Simulation summary

In experiments on Co3O2(BO3) (Pbam), the ordered moment is 3.8 μB (for Co, the largest of four cobalt sites, at a low temperature, by neutron diffraction). When Co3O2(BO3) [Pbam] is calculated with hybrid DFT (HSE06), the highest Co on-site moment magnitude within atom-centered spheres is 2.59 μ_B and the highest O on-site moment magnitude within atom-centered spheres is 0.10 μ_B. We ran DFT (r2SCAN) on the (-111) surface of Fe13Si2 [P-1] and found that its electron work function is 4.2 eV. When dithallium tritelluride [C2/c, #15] is calculated with r²SCAN+rVV10, the high-frequency edge of the phonon DOS is 153 cm-1, the mean vibrational frequency is 64 cm-1, the Debye temperature θ_D from the average phonon frequency is 122 K, the width of the largest phonon bandgap is 24 cm-1, the vibrational energy at 0 K is 11.8 meV atom⁻¹ and the specific isochoric heat capacity c_v at T = 298 K is 0.156 J/(g K). We ran hybrid DFT (HSE06) on the complex formed by a fluorine atom occupying an oxygen lattice site and a magnesium atom occupying a scandium lattice site (F_O–Mg_Sc) in C-type scandium sesquioxide (remark: shallow levels aren't counted) and found that its most positive stable charge state is 1 e. We ran DFT (r2SCAN) on CaNiUS3 [Cmcm, #63] and found that its NN Ni–S separation is 2.27 angstrom, its NN U–S separation is 2.74 angstrom and its NN Ca–S separation is 2.85 angstrom. We ran hybrid DFT (HSE06) on Na2MgO2 [Immm] and found that its calculated electronic band gap is 2.5 eV. We ran BEEF-vdW on NbFe2Pd [P4/mmm, #123] and found that its average DOS within approximately ±0.4 eV of the Fermi level is 0.752 states/eV per atom, its spin polarization P close to the Fermi level is -80.19 % and its largest on-site spin moment is 1.892 μ_B. When SrMg2Pd2Sn2 [R-3m] is calculated with DFT (r2SCAN), the stiffness coefficient c11 is 127 GPa, the stiffness coefficient c12 is 53.5 GPa, the stiffness coefficient c13 is 29.2 GPa, the stiffness coefficient c33 is 81.5 GPa, the stiffness coefficient c44 is 24.8 GPa and the stiffness coefficient c14 is 19.6 GPa. We ran DFT (r2SCAN) on Pt2Cu13 [P-1, #2] and found that its formation enthalpy is -0.1 eV per atom. When LaPt2 (Fd-3m) is measured, the volume is 19.43 Å³/atom (diffraction). When C15 LaPt2 is calculated with PET-OMATPES (a learned potential that was trained on r²SCAN), at its own relaxed structure and not DFT's, the V/N is 20 Å³/atom. When Li2B2O4(OH)4 [P21/c, #14] is calculated with r²SCAN+rVV10 (remark: without LO-TO splitting), the highest phonon wavenumber at q = 0 (without LO–TO splitting) is 3588 cm-1. When the (10-12) facet of Sc4SbS3 [P63/mmc, #194] (Sb termination above a half-occupied layer of Sc, ScS, a half-occupied layer of Sc, Sc and S) is calculated with DFT (r2SCAN), the surface energy σ is 0.9 J/m². We ran r²SCAN with HSE06 band edges on Al vacancy in ZnGaAlO4 [Imma] and found that its E_ZPL (electron capture, initial charge -2) is 2.29 eV, its relaxation energy for electron capture in charge state -2 is 1.08 eV, its average phonon energy ⟨ħω⟩ for electron trapping at a defect of charge -2 is 62 meV, its lower limit of the Huang-Rhys parameter for electron capture at q = -2 is 17.3, its classical barrier for nonradiative electron capture in the -2 charge state is 0.34 eV and its peak emission energy E_em for electron capture at charge -2 (if radiative) is 1.22 eV. We ran HSE06+SOC on In0.25Al0.1875Ga0.5625As/Al0.75Ga0.25As0.75Sb0.25 on GaAs(001) and found that its barrier height for electrons going from the first layer to the second layer is 0.217 eV, its barrier height for holes going from the first layer to the second layer is -0.0465 eV, its calculated E_g(first layer) is 1.26 eV and its calculated E_g(second layer) is 1.44 eV. When Sr2IrPt3Si4 [P-4m2, #115] is calculated with DFT (r2SCAN), the V/N is 18 Å³/atom. We ran r²SCAN+U+rVV10 on BC9N2 [Cm, #8] and found that its layer exfoliation energy is 43.7 meV/Å² and its E_exf (no vdW term) is 27.8 meV/Å². We ran r²SCAN+rVV10 on non-crystalline Si0.67B0.19Al0.08Ca0.06O0.637N0.779 (remark: a learned potential made the glass) and found that its longitudinal sound velocity v_l is 8.25 km/s and its shear wave speed is 4.71 km/s. We ran DFT (r2SCAN) on BaRhSn [P213, #198] and found that its unscreened Drude plasma energy is 2.95 eV, its lowest plasmon frequency is 10.64 eV, its Q_LSP (−ε′/ε″) at 633 nm is 0.02, its total solar absorptance of an opaque surface is 51 %, its T_vis of a 10 nm film is 32 % and its absorptive part ε_2 of the interband dielectric function averaged from 800 to 2500 nm is 14. When Ag2CuTaTe4 [P-42m, #111] is calculated with hybrid DFT (HSE06), the calculated minimum vertical gap between the valence and conduction bands is 2.23 eV. We ran r²SCAN+rVV10 with HSE06 band edges on a mercury vacancy defect (Vac_Hg) in HgZn2Te3 [Cc, #9] (at the chemical potential limit most favorable to the defect) and found that its charge-state +2 formation energy (E_F at the VB maximum) is 2.15 eV, its charge-state 0 formation energy (E_F at the VB maximum) is 1.96 eV, its charge-state -1 formation energy (E_F at the VB maximum) is 1.99 eV and its charge-state -2 formation energy (E_F at the VB maximum) is 2.10 eV. When Ti2ZnGe3 [Amm2, #38] is calculated with DFT-PBEsol, the modulus of rigidity (G) is 79 GPa and the Young's modulus is 194 GPa. When a V(110) coating on TiN(001) is calculated with r²SCAN+rVV10, the interfacial work of separation is 3.58 J/m², the effective work of adhesion min(W_sep, 2γ_metal) is 3.58 J/m², the contact angle θ is 77 degrees and the interfacial separation is 1.89 angstrom. When a lanthanum atom occupying an yttrium lattice site (La_Y) in yttrium cyanamide [C2/m, #12] (in equilibrium with the host's decomposition products) is calculated with r²SCAN with HSE06 band edges, the E_form (E_F at midgap) is 0.19 eV. When L12 TaIr3 is calculated with DFT (r2SCAN), the electric field gradient V_zz at Ta is 0.00 ×10²¹ V/m². When TaAu4 [I4/mmm, #139] is calculated with DFT (r2SCAN), the R(450 nm) is 41 %, the R(550 nm) is 59 %, the R(633 nm) is 68 % and the R(650 nm) is 70 %. When CaY2ZrO6 [R3, #146] (at T = 300 K) is calculated with DFT (r2SCAN), the frequency ω at which the normalized cumulative κ_L of 100 nm grains reaches 50% is 85 cm-1 and the frequency ω at which the normalized cumulative κ_L of 100 nm grains reaches 90% is 209 cm-1. When electron carriers in La3YZr4O14 [R-3m, #166] is calculated with HSE06+SOC, the 300 K Seebeck coefficient when doped to 1e+18 carriers per cubic centimeter is -464 uV/K, the 300 K Seebeck coefficient when doped to 1e+19 carriers per cubic centimeter is -270 uV/K, the 300 K Seebeck coefficient when doped to 1e+20 carriers per cubic centimeter is -105 uV/K and the 300 K Seebeck coefficient when doped to 1e+21 carriers per cubic centimeter is -23 uV/K. We ran r²SCAN+rVV10 on a tetragonal Tb2O2Te(103)/rhombohedral Bi2Te2Se(0001) junction and found that its interfacial work of separation is 0.41 J/m² and its shortest interatomic distance across the interface is 3.07 angstrom. When R-3m Th3N4(01-15) on Pnma Bi2S3(100) is calculated with r²SCAN+rVV10 with HSE06 band edges, the barrier height for holes going from the film to the substrate is 1.45 eV. When CaIrZnGa [C2/m] is calculated with DFT (r2SCAN), the g(E_F) is 0.37 per eV per atom. We ran r²SCAN+U on Mn2O(PO4) [P-1] and found that its average Bader volume of Mn is 10.5 Å^3, its average Bader volume of P is 2.8 Å^3 and its average Bader volume of O is 14.2 Å^3. We ran r²SCAN with HSE06 band edges on O vacancy in Lu6WO12 [R-3] (site 18f at 0.03 0.22 0.4) (remark: further charges may be stable) and found that its number of unpaired electrons in the +2 charge state is 0.00 and its number of unpaired electrons in the +1 charge state is 1.